We ran r²SCAN on HgZn₃Te₄ (R3m) and found that its cell length a is 4.397 Å and its lattice parameter c is 43.29 Å.
Experimentally, unstrained InBi (P4/nmm) has a volume of 29.88 Å³/atom (diffraction). We ran LDA on InBi (P4/nmm) (biaxial ε∥ = +0.8%, (110) plane) and found that its volume is 29.4 Å3/atom.
We ran r²SCAN on YScZn₃ (C2/m) and found that its ⟨V_Bader⟩(Y) is 17.8 Å^3, its ⟨V_Bader⟩(Sc) is 12.5 Å^3 and its ⟨V_Bader⟩(Zn) is 22.5 Å^3.
When holes in 4H-SnSe₂ is calculated with HSE06 + spin-orbit coupling, the thermopower at room temperature for a doping level of 1e+18 cm⁻³ is 603 μV/K, the thermopower at room temperature for a doping level of 1e+19 cm⁻³ is 405 μV/K, the thermopower at room temperature for a doping level of 1e+20 cm⁻³ is 216 μV/K and the thermopower at room temperature for a doping level of 1e+21 cm⁻³ is 74 μV/K.
When SrIn2Ga (Amm2) is calculated with r²SCAN, the real part ε1 of the complex permittivity for 633 nm light is -4.8 and the Im(ε) at 633 nm is 30.
When Ba2SrGe2 (C2/c) is calculated with r²SCAN, the real part ε1 of the complex permittivity for 633 nm light is 10 and the Im(ε) at 633 nm is 12.
We ran r²SCAN on AgAu₅ (Cm) and found that its mass density is 17.24 g/cc, its energy above the convex hull of competing phases is 15 meV per atom, its cohesive energy per atom is 3.33 eV per atom and its Fermi-level density of states is 0.28 per eV per atom.
When Sr₂PdSe (R3̄m) is calculated with LDA+SOC, the orientationally averaged effective hole mass (harmonic average) is 0.245 m0.
We ran r2SCAN+rVV10 on Ti₂At₃Cl₃ (P6̄2m) and found that its net magnetization is 0.00 μ_B/atom.
When Ca₂Ir₃PtSn₄ (P4̄m2) is calculated with r²SCAN, the Ca 3d partial density of states at the Fermi level per eV per Ca atom is 0.40, the Ir 5d partial density of states at the Fermi level per eV per Ir atom is 0.63, the Pt 5d partial density of states at the Fermi level per eV per Pt atom is 0.25, the Sn 5s partial density of states at the Fermi level per eV per Sn atom is 0.042 and the Sn 5p partial density of states at the Fermi level per eV per Sn atom is 0.46.
We ran r2SCAN+rVV10 with HSE06 band edges on Sm₂O₂Te (103) on a GaAs (110) substrate (remark: 4f levels left out) and found that its hole barrier from Sm₂O₂Te into GaAs is -0.249 eV and its electron barrier from GaAs into Sm₂O₂Te is 0.471 eV.
We ran r2SCAN+rVV10 with HSE06 band edges on a Hᵢ center in PtO₂N₂ (R3̄m) and found that its (0/+) donor level above the valence band is 2.17 eV, its donor ionization energy (0/+) is 1.18 eV, its acceptor ionization energy (−/0) is 2.43 eV and its (−/0) acceptor level below the conduction band is 0.92 eV.